{"compound": "X2 phase Y2SiO5", "system": "(010) in-plane biaxial strain of +1.5%", "experiment": "unstrained Y2SiO5 (C2/c): volume = 13.32 Å³/atom (diffraction)", "method": "PET-MAD-S 1.6 (machine-learned potential)", "volume per atom [Å3/atom]": 14}
{"compound": "rhombohedral Mo3Re5", "space_group": "#155", "method": "DFT-r2SCAN", "volume per atom [Å3/atom]": 15}